formula, space group, system, method, remark, result, experimental value
MgCl2·2H2O, C2/m, -, r²SCAN+rVV10, -, volume 12 Å³/atom, "volume = 12.65 Å³/atom (298 K, diffraction)"
otavite (cadmium carbonate), R-3c, -, HSE06 hybrid DFT, -, net moment 0.0 μB/atom, -
InAlN2, I-42d, "neutral missing aluminum atom, 32-atom supercell", DFT-LDA, -, net spin moment of the cell 3 μB; largest spin moment on one atom 0.706 μB, -
3C-silicon carbide, F-43m, "indium substituting for silicon, site fraction 1/16", DFT (PBE), -, theoretical widest gap near the Fermi level 1.383 eV; theoretical gap between filled and empty levels 0.000 eV, "undoped SiC (β (cubic, 3C), F-43m): band gap = 2.3 eV"
GaAlSbAs, Pm, 3 + 3 superlattice, DFT (PBE), -, density 4.547 g/cm³; mean distance to the nearest neighbour 2.552 Å; lattice constant a 7.306 Å; lattice constant b 12.75 Å; lattice constant c 7.311 Å; β of the conventional cell 109.3 °, -
KAu2Bi, P4/nmm, -, r²SCAN+rVV10, -, density 9.49 g/cm³; cohesive energy 2.97 eV/atom, -
sinoite (disilicon dinitride oxide), -, "ε_[010] = +2%, uniaxial", revPBE, -, theoretical band gap 5.2 eV, -
KAlGe, P4/nmm, -, r2SCAN meta-GGA, -, density 3.02 g/cm³; energy above competing phases -85 meV/atom; cohesive energy 3.05 eV/atom; states at Fermi level 0.15 per eV per atom, -
Rb2CaHfO4, P2/c, -, r2SCAN meta-GGA, -, "electronic permittivity 3.42; lowest optical vibration at Γ 60 cm⁻¹; highest vibration at Γ, with the longitudinal shift 614 cm⁻¹", -
K2Se3, Cmc21, "(110) surface, 17.9 Å film", HSE06@PBE, -, theoretical band gap 1.6 eV, -
niobium oxynitride, P21/c, -, HSE06 hybrid DFT, -, theoretical least direct gap 1.83 eV; density 5.28 g/cm³, -
CaMg2Bi2, P-3m1, -, DFT (PBE), -, hole mass (harmonic mean over directions) 0.093 m_e, "hole mass = 0.46 m_e (single crystal, density-of-states mass from room-temperature Seebeck and Hall data)"
Li2B, Cmcm, -, r2SCAN meta-GGA, -, net moment 0.0 μB/atom, -
KMgP, P-6m2, -, r2SCAN meta-GGA, -, net moment 0.0 μB/atom, -
LaPt5, P6/mmm, on the lattice of LaZn5, DFT (PBEsol), -, resistivity from phonons at 300 K (in the basal plane) 30.50 μΩ cm; resistivity from phonons at 300 K (along c) 12.25 μΩ cm; electron-phonon coupling constant λ 0.481; electrons' mean free path at 300 K 5.155 nm, -
c-boron arsenide, -, ε_biax = +1.2% in the (110) plane, PBEsol on HSE06 bands with spin–orbit coupling, -, "electron mobility at 300 K (mean over directions) 1503 cm²/(V s); electron mobility at 300 K (in the strained plane, on average) 1639 cm²/(V s); electron mobility at 300 K (normal to the strained plane) 1231 cm²/(V s); hole mobility at 300 K (mean over directions) 4029 cm²/(V s); hole mobility at 300 K (in the strained plane, on average) 2456 cm²/(V s); hole mobility at 300 K (normal to the strained plane) 7174 cm²/(V s)", -
CsNbPo3, P63/mmc, -, r²SCAN+rVV10, -, share of sunlight that a flat surface absorbs 62 %; plasmonic quality −ε1/ε2 at 555 nm 0.00; reflectance at 555 nm 27 %; transmittance of daylight through a film 10 nm thick 60 %; contrast of the reflectance between polarisations at 555 nm 13 points, -
L12 TiPd3, -, -, LAK, -, mean Fermi velocity 2.463 10⁵ m/s, -
Ta2Nb3, R-3m, -, DFT (PBEsol), -, phonon-limited resistivity at 300 K 19 μΩ cm, -
NaCrO2, I-4, -, r2SCAN meta-GGA, -, density 3.57 g/cm³; energy above competing phases 354 meV/atom; cohesive energy 4.49 eV/atom, -
Re4CoAl4, I4mm, -, r2SCAN meta-GGA, -, density 12.32 g/cm³; energy above competing phases 31 meV/atom; cohesive energy 5.82 eV/atom; states at Fermi level 0.31 per eV per atom, -
NaBaOI, P4/nmm, -, HSE06 hybrid DFT, -, theoretical band gap 1.1 eV, -
AgAl3, P-3m1, -, DFT (PBEsol), -, "density of states within about 0.2 eV of the Fermi level 0.331 states/eV per atom; mean Fermi velocity 10.82 10⁵ m/s; Drude plasma energy (mean over directions) 9.207 eV; Drude plasma energy (in the basal plane) 8.950 eV; Drude plasma energy (along c) 9.700 eV; resistivity times mean free path, ρλ (mean over directions) 7.423 10⁻¹⁶ Ω m²", -
MoRe3S4Te4, R3m, "Al substituting for Mo, 1 in 4", SevenNet-0 (machine-learned potential), -, substitution energy 0.7 eV, -
Sr4Ag2C6Se5, P321, -, r²SCAN+rVV10, -, bulk modulus 68 GPa, -
Cs2ZrSCl4, P4/mmm, -, HSE06 hybrid DFT, -, theoretical least direct gap 3.29 eV, -
monoclinic sodium hydroxide, -, ε_biax = -1% in the (001) plane, DFT (PBE), -, "energy relative to the unstrained cell 0.721 meV/atom; mean in-plane stress, positive in tension -1.062 GPa", -
HfSn2S6, P-31m, -, r²SCAN+rVV10, -, exfoliation energy 15.6 meV/Å², -
LaRu2P2, I4/mmm, -, DFT (PBEsol), -, rise of pressure for each kelvin at fixed volume and 300 K by PBEsol 1.83 MPa/K, -
InAuPdSn, P3m1, -, r2SCAN meta-GGA, without LO-TO splitting, top optical phonon 188 cm-1, -
MgCu4P2, P42/mnm, -, "a learned potential, quasi-harmonic to first order, on a structure that the potential relaxed and DFT didn't", -, mean linear thermal expansion at 300 K by a learned potential 19.2 10⁻⁶/K; mean Grüneisen parameter at 300 K by a learned potential 2.13; thermal pressure coefficient at 300 K by a learned potential 5.96 MPa/K; thermal expansion along a at 300 K by a learned potential 10.1 10⁻⁶/K; thermal expansion along b at 300 K by a learned potential 10.1 10⁻⁶/K; thermal expansion along c at 300 K by a learned potential 37.3 10⁻⁶/K, -
tetragonal SiS2, I-42d, "-4.5% biaxial strain in the (001) plane, other dimensions held", DFT (PBEsol), doubtful, energy relative to the unstrained cell 15.94 meV/atom, -